First-principles data

r2SCAN meta-GGA run on NbTiYO6 in No. 163 finished: formation energy from the elements = -3.4 eV per atom
r2SCAN meta-GGA run on Ti6BP2 in No. 189 finished: formation energy from the elements = -1.0 eV per atom
r2SCAN meta-GGA run on CuW26 in No. 229, non-spin-polarized finished: formation energy from the elements = 0.1 eV per atom
r2SCAN meta-GGA run on HfRh2Ga in I4/mmm finished: formation energy from the elements = -1.0 eV per atom
r2SCAN meta-GGA run on TaCaO3 in No. 140 finished: formation energy from the elements = -3.1 eV per atom
r2SCAN meta-GGA run on NdNiP in P63/mmc finished: formation energy from the elements = -1.3 eV per atom
MS0 run on NbCl5 in No. 194 (remark: doubtful: it includes the strain energy of another functional's geometry) finished: formation energy from the elements = -1.3 eV per atom; vs measured: NbCl5 (C2/m): formation enthalpy = -797.7 kJ/mol (at 298 K)
r2SCAN meta-GGA run on GdMg2Ag in Fm-3m finished: formation energy from the elements = -0.1 eV per atom
r2SCAN meta-GGA run on ZrYN2 in No. 166 finished: formation energy from the elements = -2.0 eV per atom
r2SCAN meta-GGA run on CsBe2H5 in P4132 finished: formation energy from the elements = -0.3 eV per atom
BEEF-vdW run on anatase TiO2 in I41/amd finished: formation energy from the elements = -3.1 eV per atom; vs measured: formation enthalpy = -939.7 kJ/mol, or -3.246 eV/atom (anatase, 298 K)
rev-vdW-DF2 run on kesterite-type ZnCu2GeS4 finished: formation energy from the elements = -0.5 eV per atom
r²SCAN+U+rVV10 run on Fe2Cs3Br8 in No. 12 finished: formation energy from the elements = -1.4 eV per atom
AM05 run on Sn8Co in No. 189 finished: formation energy from the elements = 0.0 eV per atom
r2SCAN meta-GGA run on HfV2 in I4/mmm finished: formation energy from the elements = 0.0 eV per atom
r²SCAN+rVV10 run on GaBa2AsP in No. 59 finished: formation energy from the elements = -1.1 eV per atom
r2SCAN meta-GGA run on AuZnSn2 in R3m finished: formation energy from the elements = 0.0 eV per atom
MS1 run on RbLaTl2I6 in R3 finished: formation energy from the elements = -1.3 eV per atom
DFT (PBEsol) run on Pd2ScCaAs2 in No. 164 finished: formation energy from the elements = -1.0 eV per atom
r²SCAN+rVV10 run on OsClF3 in No. 2 finished: formation energy from the elements = -1.6 eV per atom
r2SCAN meta-GGA run on Ni2P in No. 225 finished: formation energy from the elements = -0.5 eV per atom; vs measured: Ni2P (P-62m): formation enthalpy = -44 kcal/mol, or -0.636 eV/atom (298 K)
r2SCAN meta-GGA run on Al2MoTi5 in No. 139 finished: formation energy from the elements = -0.3 eV per atom
SevenNet-l3i5 (machine-learned potential) run on GeSc2Se2Te2 in No. 166 finished: formation energy from the elements = -0.6 eV per atom
r²SCAN+rVV10 run on OsRb2Br4Cl2 in No. 12 finished: formation energy from the elements = -1.2 eV per atom